When Pd5AlGe (No. 123) (on the lattice of Pd5SnGe) is calculated with GGA-PBEsol, the phonon-limited resistivity at 300 K is 14.1 μΩ cm. When SrGaMoO5 (No. 15) is calculated with r2SCAN+U (remark: has imaginary modes), the most imaginary phonon frequency is -243 cm-1 and the highest phonon frequency is 821 cm-1. When F-43m ZnTe(110) on Pnma P2O5(100) is calculated with r2SCAN+rVV10, the work of separation is 0.08 J/m², the shortest distance across is 2.64 Å and the interface dipole is 0.05 eV. When Cu3Pt (No. 139) is calculated with revTPSS, the energy of formation is -0.11 eV/atom. In experiments on Cu3Pt (Pm-3m), the formation enthalpy is -43.19 kJ/mol, or -0.1119 eV/atom (powder, direct synthesis calorimetry). We ran HSE06 on CuSn2 (No. 225) (remark: doubtful) and found that its density of states within about 0.2 eV of the Fermi level is 0.463 states/eV per atom and its mean Fermi velocity is 11.54 10⁵ m/s. When HfTi2Rh3 (No. 123) is calculated with r²SCAN, the permittivity at 633 nm (ε1) is 1.6 and the permittivity at 633 nm (ε2) is 19. When MnNi2AgN (No. 123) is calculated with r²SCAN, the reflectance (450 nm) is 42 %, the reflectance (550 nm) is 46 %, the reflectance (633 nm) is 55 % and the reflectance (650 nm) is 54 %. When Fe7(HPO4)4(PO4)2 (No. 2) is calculated with r2SCAN+U, the energy of formation is -2.04 eV/atom.